DFT results

r2SCAN predicts that ScCrO3 [C2] has a mass density of 4.51 g/cm3 and a cohesive energy per atom of 6.29 eV per atom. r2SCAN predicts that TiCuAl [Amm2] (no spin) has a bulk elastic modulus of 137 GPa. PBE predicts that Hg2CdSe2Cl2 [I212121] has a mass density of 5.81 g/cm3, a formation energy with respect to competing phases of 7 meV/atom and a cohesive energy per atom of 1.92 eV per atom. r2SCAN gives Na2AuH3 [I-4m2] a ΔHf of -0.22 eV per atom. r2SCAN+U gives BaMo2O4 [P21/m] a calculated VBM–CBM gap of 2.32 eV. revTPSS gives CoNi3Al4 [Im-3m] (remark: doubtful: it includes the strain energy of another functional's geometry) an energy of mixing ΔE_mix (reference states: NiAl and CoAl, both in space group Pm-3m) of 12.26 meV/atom. anisotropic Eliashberg theory in PBEsol predicts that AlB2-type ScB2 has a superconducting transition temperature from anisotropic Eliashberg theory of 0.0 K. r2SCAN gives Ca2RhN2 [I4/mmm] a net spin moment of 0.00 μ_B/atom. r2SCAN, of the electrons alone, at long wavelengths predicts that Rb2PbF4 [I4/mmm] has a birefringence δ of 0.041 and an index of refraction of 1.550. PBE gives Y2Zn2Ge2Te [R-3m] a net spin moment of 0.00 μ_B/atom. r2SCAN gives HfCo3B2 [P6/mmm] a mass density of 10.40 g/cm3, a formation energy with respect to competing phases of 47 meV/atom, a cohesive energy per atom of 5.98 eV per atom and a DOS(EF) of 0.33 per eV per atom. PBE predicts that Fe3SSe2 [P-6m2] (-2.4% [1-100] uniaxial strain, lateral dimensions fixed) has an average nearest-neighbor distance ⟨dNN⟩ of 2.379 angstrom, a shortest S–neighbor distance in the first coordination shell of 2.343 angstrom and a longest S bond length in the first coordination shell of 2.483 angstrom. When unstrained CuRhO2 (R-3m) is measured, the volume is 11.71 Å³/atom (diffraction). MACE-MPA-0+D3(BJ) (machine-learned potential) gives delafossite CuRhO2 [R-3m] (+1.6% biaxial strain in the (0001) plane) a volume per atom of 12.1 A^3/atom. r2SCAN+rVV10 gives Pb2IBrF2 [P4mm] a mass density of 7.62 g/cm3, a formation energy with respect to competing phases of 5 meV/atom and a cohesive energy per atom of 3.60 eV per atom. G0W0 with the Bethe-Salpeter equation (from r2SCAN) predicts that Rb2S2 [Immm] has a lowest direct exciton energy (G0W0+BSE) of 2.74 eV and a calculated Eb of the optical-gap exciton of 1.68 eV. As measured, NiAl (Pm-3m) has a density of 5.86 g/cm³. r2SCAN predicts that NiAl [P213] has a mass density of 5.93 g/cm3, a formation energy with respect to competing phases of 34 meV/atom, a cohesive energy per atom of 4.76 eV per atom and a DOS(EF) of 0.27 per eV per atom.